[DFT (PBEsol)] monoclinic scandium vanadate (No. 13): K_0 = 161 GPa; vs observed: ScVO4 (zircon, I41/amd): bulk modulus = 178 GPa (300 K, high-pressure powder XRD)
[DFT (r2SCAN)] monoclinic PuCr2Tl3S6 (No. 12): net spin moment = 0.9 Bohr magnetons per atom
[DFT (r2SCAN)] monoclinic Ge5S7 (No. 12): theoretical density = 3.846 g/cc, average distance from each atom to its closest neighbor = 2.413 angstrom, lattice parameter along the a axis = 12.27 angstrom, b lattice parameter = 3.543 angstrom, c-axis length = 11.93 angstrom, β (conventional cell) = 101.9 °
[r2SCAN with HSE06 band edges] LaV3O9 (P21/m), Tb on La's site, in the growth that favours it most (remark: further charges may be stable): charge-state 0 formation energy (E_F at the VB maximum) = 0.70 eV
[r2SCAN+rVV10] orthorhombic Au2BaAs4 (No. 70): hole effective mass along [100] = 0.13 mₑ, hole effective mass along the b axis = 0.29 mₑ
[DD-RSH-CAM] orthorhombic VBa2N3 (No. 64), nitrogen monovacancy, site 8f at 0 0.1 0.37 (remark: further charges may be stable): (2+/+) defect level above the top of the valence band = 1.14 eV, (2+/+) defect level below the bottom of the conduction band = 1.71 eV, (+/0) defect level above the top of the valence band = 2.83 eV, (+/0) defect level below the bottom of the conduction band = 0.02 eV
[r2SCAN+rVV10 with HSE06 band edges] Fd-3m Si(110) on P-4m2 AlInP2(100) [zincblende (110)], fit 3: E_v(Si) - E_v(AlInP2) = 0.471 eV, E_c(Si) - E_c(AlInP2) = -0.600 eV
[r2SCAN+rVV10] Se-Ge-Te glass (27 at.% Ge and 23 at.% Te, balance Se) (remark: a learned potential made the glass; its conductivities tend to be high): Cahill–Pohl κ_min at 300 K = 0.24 W/m-K, Cahill-Pohl minimum thermal conductivity at high temperature = 0.25 W/m-K, longitudinal acoustic (LA) sound velocity v_LA = 2.15 km s⁻¹, shear sound velocity = 1.18 km s⁻¹
[PET-OMAD-S (machine-learned potential)] tetragonal ordered HgS0.8Se0.2 (No. 139): VRH shear modulus G = 23.94 GPa, Hill-averaged Young's modulus = 64.95 GPa, elastic stiffness coefficient c11 = 106.3 GPa, elastic stiffness coefficient c12 = 63.17 GPa, elastic stiffness coefficient c13 = 56.29 GPa, elastic stiffness coefficient c33 = 115.3 GPa
[r2SCAN and r2SCAN+rVV10] orthorhombic MgSrBaSbP (No. 36): largest linear electro-optic coefficient = 4.51 pm/V, maximum n³r = 105 pm/V, highest n³r normalized by the relative permittivity in the field direction = 6.87 pm/V
[r2SCAN+rVV10] monoclinic GeTaSe4 (No. 12): calculated E_g (with SOC) = 0.00 eV
[DFT (r2SCAN)] cubic Rh7Ca4P6 (No. 229): Fermi-level DOS projected onto Ca 3d orbitals (per eV per Ca atom) = 0.18, Fermi-level DOS projected onto Rh 4d orbitals (per eV per Rh atom) = 0.55, Fermi-level DOS projected onto P 3p orbitals (per eV per P atom) = 0.28